Q: What does r2SCAN + SOC give for yttrium scandium nitride (Y₂ScN₃) (P3̄m1) (remark: The undoped crystal's own electrons and holes change the coefficient by 10 μV/K or more up to 10¹⁹ per cm³ at 600 K and up to 10¹⁹ at 900 K, and the second set's often at heavier doping and lower temperature too. Those values, of which some even have their sign reversed, hang on the gap, and on giving electrons and holes the same relaxation time. r2SCAN usually makes a gap too narrow. HSE06 gives these bands a gap of 0.98 eV)?
A: The n_i(300 K) is 2.3e+15 cm^-3, the n_i(600 K) is 6.2e+17 cm^-3 and the n_i(900 K) is 5.5e+18 cm^-3.

Task: estimate the r2SCAN+rVV10 result for C22H18Cu4I4N4S2 (P-1).
Answer: Bader volume averaged over N sites 14.2 Å3, Bader volume averaged over H sites 6.8 Å3, Bader volume averaged over Cu sites 13.8 Å3, Bader volume averaged over C sites 10.3 Å3, Bader volume averaged over S sites 21.7 Å3 and Bader volume averaged over I sites 43.4 Å3

When Ca3P2O8 (R-3m) is measured, the volume is 11.42 Å³/atom (diffraction).
Q: What does r²SCAN give for Ca₃P₂O₈ (Cmce)?
A: The cell volume per atom is 12.7 Å³/atom.

Task: estimate the r²SCAN result for a Si-on-C antisite defect paired with Ga incorporated on the Si sublattice (SiC–GaSi) in 4H-silicon carbide (P6₃mc) (remark: Ga_Si–Si_C(+5) can rearrange into a lower defect; Ga_Si–Si_C(+5) may not be converged; Ga_Si–Si_C(+1) can rearrange into a lower defect; Ga_Si–Si_C can rearrange into a lower defect).
Answer: transition level (5+/+) above E_v -0.41 eV

Q: What does r²SCAN give for barium magnesium germanide (Ba₃MgGe₂) (Ibam) (calculated at 300 K)?
A: The frequency below which phonons contribute 50% of κ_L in 100 nm grains is 34 1/cm and the frequency below which phonons contribute 90% of κ_L in 100 nm grains is 80 1/cm.

Q: What does r2SCAN+D4 give for zirconium tritelluride (Cmcm)?
A: The minimum principal-axis plasma energy ħω_p,min is 0.42 eV, the middle principal plasma frequency normalised by the highest is 0.98, the solar absorptivity of a planar surface is 49 %, the Q_LSP (−ε′/ε″) at 633 nm is 0.00, the reflectance at 633 nm is 47 % and the polarised reflectance contrast ΔR at 633 nm is 12 points.

Task: estimate the r²SCAN result for calcium aluminum arsenide (CaAl₂As₂) (R3̄m).
Answer: avg. on-site spring constant k of Ca 72 N/m, avg. on-site spring constant k of Al 130 N/m and avg. on-site spring constant k of As 135 N/m

Task: estimate the r2SCAN+rVV10 result for SrAu2SiTe4 (I222).
Answer: dE_g/dP -293 meV/GPa, calculated dE_g/d ln V 7.62 eV, calculated V(∂E_g^dir/∂V) 7.62 eV and bulk modulus (K) 26.0 GPa

Task: estimate the r2SCAN with HSE06 band edges result for a missing Ca atom (VCa) in calcium hafnium zirconium oxide (Ca₂HfZrO₆) (P2₁/c) (remark: further charges may be stable).
Answer: triple donor level (3+/2+) below E_c 5.17 eV, transition level (2+/-) above E_v 1.13 eV, transition level (2+/-) below E_c 4.72 eV, double acceptor level (-/2-) above E_v 1.30 eV and double acceptor level (-/2-) below E_c 4.56 eV

Task: estimate the r²SCAN result for hafnium rhodium silicide (HfRh₄Si₂) (Pnma).
Answer: DOS(E_F) (with SOC) 0.43 per eV per atom and SOC-corrected cohesive energy 6.18 eV per atom

Q: What does r²SCAN give for L12 PtNi₃ (Pm3̄m)?
A: The d_NN(Ni–Ni) is 2.56 Å and the nearest-neighbour Ni–Pt distance is 2.56 Å.

Task: estimate the r²SCAN result for rubidium barium tin oxide (Rb₂BaSnO₄) (I4̄).
Answer: hull distance 90 meV/atom, energy of cohesion 4.23 eV per atom, density ρ 4.45 g/cm3 and ΔH_f (incl. SOC) -1.963 eV per atom